Simulation summary

At the r2SCAN+rVV10 with HSE06 band edges level, I-42d AgInS2(110) on I-42d CuInSe2(110), fit 2 (remark: not checked against measurements) shows a valence offset (film less substrate) of -0.61 eV and a conduction offset (film less substrate) of 0.10 eV.

According to r2SCAN, Cu2SiS3 (Cmc21) (+2% uniaxial strain along [100]) has a lowest optical phonon at the zone centre (negative if imaginary) of 66.83 cm⁻¹, a mean electronic relative permittivity of 7.784 and a long-wavelength refractive index (mean over directions) of 2.790.

According to r2SCAN, AlGaAuNb (Pmmm) has an energy of formation of -0.38 eV/atom.

At the r2SCAN level, Pt9MnTa2 (P4/mmm) shows a field gradient's asymmetry (Ta) of 0.08, a field gradient Vzz (Mn) of 1.38 ×10²¹ V/m² and a field gradient's asymmetry (Mn) of 0.01.

According to r2SCAN, GaPt3Fe (C2/c) has a mean Bader basin volume (Fe) of 9.7 Å³, a mean Bader basin volume (Pt) of 17.6 Å³ and a mean Bader basin volume (Ga) of 10.4 Å³.

According to HSE06, TaTe4 (P4/mcc) has a calculated band gap of 0.00 eV. Experimentally, it has a band gap of 0 eV (metallic, no gap).

According to r2SCAN, Zn4Li3NaF12 (Im-3) has a mean Bader charge (Na) of 0.92 e, a mean Bader charge (Li) of 0.93 e, a mean Bader charge (Zn) of 1.51 e and a mean Bader charge (F) of -0.81 e.

According to r2SCAN+rVV10 shifted to the HSE06 gap, Sc2CI2 (P-3m1) has a calculated onset above band gap of 1.23 eV, an onset of direct absorption at 10 per μm of 1.97 eV, a direct absorption at 589 nm of 21 per μm and an efficiency of an ideal solar cell 0.5 μm thick by direct absorption of 6.0 %.